r2SCAN+D4 run on TmFeO3 in Pnma finished: V/N = 10.8 Å³ per atom; vs experimental value: volume = 11.10 Å³/atom (diffraction)
PET-OMat-S+D3(BJ) (machine-learned potential) run on CdGaAlSeS₂Te in P1 finished: V/N = 25.4 Å³ per atom
DFT-r2SCAN run on Sr₂ZnIn₄Ga₃ in P4̄m2 finished: V/N = 24.6 Å³ per atom
MACE-MPA-0 (machine-learned potential) run on Y₄BiSbS₄ in P4/mmm finished: V/N = 27.5 Å³ per atom
PET-MAD-S 1.6+D3(BJ) (machine-learned potential) run on CO₂-III in Cmce, ε_biax = +1.5% in the (010) plane finished: V/N = 14.4 Å³ per atom; vs experimental value: unstrained CO2 (Pa-3): volume = 14.82 Å³/atom (150 K, diffraction)
DFT-PBEsol run on Li₃VS₃Se in R3m (remark: doubtful: two programs disagree under PBEsol) finished: V/N = 26.1 Å³ per atom
DFT-HSE06 run on Sc₃C₂ in P3̄m1 finished: V/N = 16.7 Å³ per atom
r2SCAN+rVV10 run on WF₃ in C2/m, ε_biax = +2.4% in the (001) plane finished: V/N = 12.0 Å³ per atom